Formula & Space group & Case & Functional & Remark & Magnetization M [Bohr magnetons per atom] & experimental value \\
\hline
Na2Mn3PuS6 & C2/m & - & r2SCAN meta-GGA & - & 0.00 & - \\
zavaritskite (bismuth oxyfluoride) & P4/nmm & - & r2SCAN meta-GGA & - & 0.00 & - \\
CaCoIn6 & P4/mmm & - & r2SCAN meta-GGA & - & 0.00 & - \\
LuMnF6 & I4/mmm & - & r2SCAN+U & - & 0.00 & - \\
AgMnCl4 & C2/c & - & r2SCAN+U+rVV10 & - & 0.00 & - \\
Fe10Si & C2/m & spins ferromagnetic & mBEEF & - & 2.16 & - \\
U4Ru7Ge6 & Im-3m & - & r2SCAN meta-GGA & - & 0.39 & - \\
Sc2B & P-6m2 & - & r2SCAN meta-GGA & the magnetic order is undecided & 0.33 & - \\
LaCoSi & P4/nmm & - & TM & - & 0.11 & - \\
PtNi & R-3m & on the lattice of CuNi & r2SCAN+rVV10 & - & 0.48 & unstrained Ni0.5Pt0.5 (alloy, Fm-3m): saturation moment per atom 0.22 μB (average moment per atom) \\
RaSr3Ti4O12 & P4/mmm & - & r2SCAN meta-GGA & - & 0.00 & - \\
Co4Fe4PdPt3Ni4 & C2/m & - & r2SCAN meta-GGA & - & 1.54 & - \\
D019 Ni3In & - & -2.4% uniaxial strain along [1-100] & r2SCAN meta-GGA & - & 0.21 & - \\
Li5Ag4Sb3 & P3m1 & - & r2SCAN meta-GGA & - & 0.00 & - \\
Ba16Hf3ZrTi12O48 & I4mm & - & HSE06 hybrid DFT & - & 0.00 & - \\
Co2VGa & P4/mmm & - & r2SCAN meta-GGA & - & 0.55 & Co2VGa (Fm-3m): saturation moment per atom 0.48 μB \\